DFT results

r2SCAN meta-GGA predicts that cubic VMn2Fe intermetallic (F-43m) has a net magnetic moment μ of 1.80 μ_B/atom. r2SCAN+D4 gives monoclinic HfTe3 (hafnium telluride) (P21/m) a net magnetic moment μ of 0.00 μ_B/atom. r2SCAN+rVV10 gives RbSrBr3 (Imma) a net magnetic moment μ of 0.00 μ_B/atom. r2SCAN meta-GGA gives tetragonal RbNiAs (rubidium nickel arsenide) (P4/nmm) a net magnetic moment μ of 0.00 μ_B/atom. r2SCAN meta-GGA gives monoclinic O8P2V3 (P21/c) a net magnetic moment μ of 0.00 μ_B/atom. DFT (PBEsol) predicts that C12H36Br2P4Tc (I-42m) has a net magnetic moment μ of 0.02 μ_B/atom. r2SCAN meta-GGA gives tetragonal ScCrRh4In2 intermetallic (P4/mmm) a net magnetic moment μ of 0.00 μ_B/atom. r2SCAN+rVV10 predicts that trigonal InGaPaCl6 (indium gallium protactinium chloride) (P-31c) has a net magnetic moment μ of 0.11 μ_B/atom. r2SCAN meta-GGA predicts that PbAm2Si2S8 (Cc) has a net magnetic moment μ of 0.92 μ_B/atom. r2SCAN meta-GGA gives orthorhombic MnFe2 intermetallic (Cmcm) a net magnetic moment μ of 0.00 μ_B/atom. HSE06+D3(BJ) predicts that MnC2N2S2 (C2/m) (spins 120° spiral) has a net magnetic moment μ of 0.00 μ_B/atom. r2SCAN+U gives Mg2NiO3 (C2/m) a net magnetic moment μ of 0.00 μ_B/atom. HSE06 hybrid DFT gives monoclinic CN3O2Rb (Pm) a net magnetic moment μ of 0.00 μ_B/atom. r2SCAN+rVV10 predicts that monoclinic C6H8CoO4 (C2/c) has a net magnetic moment μ of 0.16 μ_B/atom. r2SCAN meta-GGA gives hexagonal ScMgTl intermetallic (P63/mmc) a net magnetic moment μ of 0.00 μ_B/atom. LAK predicts that anti-NiAs-type CrH (remark: in its own antiferromagnetic order) has a net magnetic moment μ of 0.00 μ_B/atom. r2SCAN meta-GGA predicts that tetragonal Gd2CuO4 (gadolinium copper oxide) (I4/mmm) (uniaxial [100] strain of -1.6%) has a net magnetic moment μ of 2.01 μ_B/atom. r2SCAN meta-GGA predicts that HfTi4Bi4 (I4/m) has a net magnetic moment μ of 0.51 μ_B/atom. r2SCAN meta-GGA gives hexagonal Mg13In3 intermetallic (P-6m2) a net magnetic moment μ of 0.00 μ_B/atom. r2SCAN meta-GGA gives cubic CrAu3 intermetallic (Pm-3m) a net magnetic moment μ of 1.15 μ_B/atom. r2SCAN meta-GGA gives trigonal CrO8RbS2 (P-3) (+2.4% [0001]/[1-100] shear strain) a net magnetic moment μ of 0.25 μ_B/atom. In the lab, unstrained CrO8RbS2 (P-3) shows a saturation moment per atom of 0.25 μB (powder, 1.8 K, magnetisation against field). r2SCAN meta-GGA gives monoclinic Li2UV2S6 (lithium uranium vanadium sulfide) (C2/m) a net magnetic moment μ of 0.00 μ_B/atom. r2SCAN meta-GGA predicts that hexagonal Zr3CoIr2Al3 intermetallic (P-62m) has a net magnetic moment μ of 0.00 μ_B/atom. DFT (PBEsol) predicts that tetragonal CrGe2 (chromium germanide) (I4/mcm) has a net magnetic moment μ of 0.00 μ_B/atom. r2SCAN meta-GGA predicts that Y2NbO5 (Pnma) has a net magnetic moment μ of 0.00 μ_B/atom. HSE06 hybrid DFT gives tetragonal Br5ClCs2Ir (I4mm) a net magnetic moment μ of 0.11 μ_B/atom. r2SCAN+U predicts that triclinic Ca6Mn7O24Sr2Ti (P1) has a net magnetic moment μ of 0.07 μ_B/atom. r2SCAN meta-GGA gives Ga2Al10O17 (R3m) a net magnetic moment μ of 0.00 μ_B/atom. optB86b-vdW predicts that rhombohedral S2Te (R-3m) has a net magnetic moment μ of 0.00 μ_B/atom. r2SCAN+U gives monoclinic Na3Cr3VO8 (sodium chromium vanadium oxide) (C2) a net magnetic moment μ of 0.00 μ_B/atom. HSEsol gives RhTaO4 (Pbcn) a net magnetic moment μ of 0.00 μ_B/atom. r2SCAN meta-GGA predicts that tetragonal Pd6PbSn intermetallic (P4/mmm) has a net magnetic moment μ of 0.00 μ_B/atom.